Computed values

Compound, Symmetry, System, Functional, Result, measured
Ni2GaAl, P4/mmm, -, r2SCAN, lowest optical phonon frequency at Γ (imaginary shown as negative) 160.6 1/cm; mean coefficient of linear thermal expansion at room temperature 12.93 ppm/K; mode-averaged Grüneisen parameter at room temperature 2.116; isobaric heat capacity C_p at room temperature 94.92 J/(mol K); entropy at 298.15 K 117.36 J/(mol K), -
Zr6RhPt, I4/mmm, -, r2SCAN, distance to the convex hull 43 meV atom⁻¹; cohesive energy of the solid 6.15 eV/atom; Fermi-level density of states 0.77 per eV per atom; unenhanced Sommerfeld coefficient γ 14.48 mJ/(mol K²); density 8.58 g/cm^3; formation enthalpy with spin-orbit coupling -0.490 eV/atom, -
PdTe5, P-3m1, "double counting: fixed, bands: pbesol, kelvin: 600", PBEsol+DMFT at 600 K with a fixed double counting, magnetic-ion contribution to the states at the poorer edge of the DMFT gap (0 if there is no gap or a wide band sets it) 0.00 %; electronic heat capacity coefficient by DMFT 5.04 mJ/(mol K²), -
FeRh3Ir6, P2_1/m, -, r2SCAN, distance to the convex hull 30 meV atom⁻¹; cohesive energy of the solid 6.41 eV/atom; Fermi-level density of states 0.95 per eV per atom; unenhanced Sommerfeld coefficient γ 22.4 mJ/(mol K²); density 18.17 g/cm^3; formation enthalpy with spin-orbit coupling -0.048 eV/atom, -
Ba7AgBi2O2, I4/mmm, -, r²SCAN+rVV10, distance to the convex hull 41 meV atom⁻¹; cohesive energy of the solid 3.94 eV/atom; Fermi-level density of states 0.16 per eV per atom; unenhanced Sommerfeld coefficient γ 4.6 mJ/(mol K²); density 6.05 g/cm^3; formation enthalpy with spin-orbit coupling -1.473 eV/atom, -
Y2Nb4Ga3C3, C2/c, -, r2SCAN, distance to the convex hull 34 meV atom⁻¹; cohesive energy of the solid 6.13 eV/atom; Fermi-level density of states 0.44 per eV per atom; unenhanced Sommerfeld coefficient γ 12.4 mJ/(mol K²); density 6.92 g/cm^3, -
Ti6C5O, C2/m, -, PBEsol+DMFT, electronic specific heat coefficient 7.90 mJ/(mol K²), -
Mn5Sb2, Ibam, -, r2SCAN, distance to the convex hull 53 meV atom⁻¹; cohesive energy of the solid 3.13 eV/atom; Fermi-level density of states 0.40 per eV per atom; unenhanced Sommerfeld coefficient γ 6.65 mJ/(mol K²); density 7.34 g/cm^3; formation enthalpy with spin-orbit coupling -0.093 eV/atom, -
Ag5Bi2Br12, P-1, -, r²SCAN+rVV10, distance to the convex hull 25 meV atom⁻¹; cohesive energy of the solid 2.60 eV/atom; Fermi-level density of states 0.23 per eV per atom; unenhanced Sommerfeld coefficient γ 10.3 mJ/(mol K²); density 5.78 g/cm^3; formation enthalpy with spin-orbit coupling -0.519 eV/atom, -
monoclinic AlGaO3, C2/m, -, PET-OMAD-S (machine-learned potential), mean coefficient of linear thermal expansion at room temperature 7.154 ppm/K; mode-averaged Grüneisen parameter at room temperature 1.272; isobaric heat capacity C_p at room temperature 88.35 J/(mol K); entropy at 298.15 K 75.90 J/(mol K), -
NH4At2, P4_2/nmc, -, r²SCAN+rVV10, distance to the convex hull 29 meV atom⁻¹; Fermi-level density of states 0.07 per eV per atom; unenhanced Sommerfeld coefficient γ 1.05 mJ/(mol K²); density 4.82 g/cm^3; formation enthalpy with spin-orbit coupling -0.312 eV/atom, -
WTi2O6, P-31m, "(10-10) face, 4.3 Å slab", PBEsol+DMFT, electronic specific heat coefficient 39.906 mJ/(mol K²), -
wurtzite InAs, -, -, PET-OMAD-S (machine-learned potential), lowest optical phonon frequency at Γ (imaginary shown as negative) 40.24 1/cm; mean coefficient of linear thermal expansion at room temperature 6.699 ppm/K; linear thermal expansion coefficient perpendicular to the c axis at room temperature 7.459 ppm/K; CTE ∥ c at room temperature 5.178 ppm/K; mode-averaged Grüneisen parameter at room temperature 0.750; isobaric heat capacity C_p at room temperature 47.86 J/(mol K), "InAs (F-43m): linear thermal expansion coefficient = 4.7 10⁻⁶/K (300 K), linear thermal expansion coefficient = 4.52 10⁻⁶/K (300 K), Grüneisen parameter = 0.57 (high-temperature value, thermal expansion), heat capacity = 48 J/(mol K) (298 K); InAs (zincblende, F-43m): linear thermal expansion coefficient = 4.52 10⁻⁶/K (300 K)"
CdIn4Sb4S, R3m, -, r²SCAN+rVV10, distance to the convex hull 36 meV atom⁻¹; cohesive energy of the solid 2.90 eV/atom; Fermi-level density of states 0.002 per eV per atom; unenhanced Sommerfeld coefficient γ 0.05 mJ/(mol K²); density 5.51 g/cm^3; formation enthalpy with spin-orbit coupling -0.283 eV/atom, -
Y3Cu4Au2, C2/m, -, r2SCAN, distance to the convex hull 58 meV atom⁻¹; cohesive energy of the solid 4.34 eV/atom; Fermi-level density of states 0.54 per eV per atom; unenhanced Sommerfeld coefficient γ 11.52 mJ/(mol K²); density 8.71 g/cm^3; formation enthalpy with spin-orbit coupling -0.498 eV/atom, -
Ga2AlPAs2, Imm2, -, PET-OMAD-S (machine-learned potential), lowest optical phonon frequency at Γ (imaginary shown as negative) 67.59 1/cm; mean coefficient of linear thermal expansion at room temperature 4.420 ppm/K; mode-averaged Grüneisen parameter at room temperature 0.544; isobaric heat capacity C_p at room temperature 135.30 J/(mol K); entropy at 298.15 K 181.02 J/(mol K), -
YMn6GaGe5, P-6m2, -, r2SCAN, distance to the convex hull 42 meV atom⁻¹; cohesive energy of the solid 3.81 eV/atom; Fermi-level density of states 0.55 per eV per atom; unenhanced Sommerfeld coefficient γ 16.8 mJ/(mol K²); density 7.10 g/cm^3, -
δ′-NbN, P63/mmc, -, "r²SCAN, quasi-harmonic to first order, at constant pressure, with the electrons' part, if any", r2SCAN-calculated heat capacity Cp at room temperature 37.6 J/(mol K), "NbN (cubic, Fm-3m): heat capacity = 45 J/(mol K)"
BiSn5Te4, I4/mmm, -, r²SCAN+rVV10, distance to the convex hull 28 meV atom⁻¹; cohesive energy of the solid 3.19 eV/atom; Fermi-level density of states 0.21 per eV per atom; unenhanced Sommerfeld coefficient γ 4.9 mJ/(mol K²); density 6.94 g/cm^3; formation enthalpy with spin-orbit coupling -0.186 eV/atom, -
YCoC, P42/mmc, -, PBEsol+DMFT, electronic specific heat coefficient 19.983 mJ/(mol K²), Sommerfeld coefficient = 14.01 mJ/(mol K²)
CsH2Te, Cmcm, -, r²SCAN+rVV10, distance to the convex hull 54 meV atom⁻¹; cohesive energy of the solid 2.49 eV/atom; Fermi-level density of states 0.09 per eV per atom; unenhanced Sommerfeld coefficient γ 0.84 mJ/(mol K²); density 4.05 g/cm^3; formation enthalpy with spin-orbit coupling -0.498 eV/atom, -
MgIrGa, I2_12_12_1, -, r2SCAN, cohesive energy of the solid 4.40 eV/atom; Fermi-level density of states 0.25 per eV per atom; unenhanced Sommerfeld coefficient γ 1.74 mJ/(mol K²); density 9.94 g/cm^3; formation enthalpy with spin-orbit coupling -0.490 eV/atom, -
YAu2Ge, Cmcm, -, r2SCAN, distance to the convex hull 31 meV atom⁻¹; cohesive energy of the solid 4.41 eV/atom; Fermi-level density of states 0.38 per eV per atom; unenhanced Sommerfeld coefficient γ 3.56 mJ/(mol K²); density 11.62 g/cm^3; formation enthalpy with spin-orbit coupling -0.713 eV/atom, -
SrLaMo2O8, I-4, -, r²SCAN+U, 50 K vibrational entropy 23 J/(mol K); 100 K vibrational entropy 79 J/(mol K); 200 K vibrational entropy 187 J/(mol K); 298 K vibrational entropy 272 J/(mol K); 600 K vibrational entropy 452 J/(mol K); 1000 K vibrational entropy 598 J/(mol K), -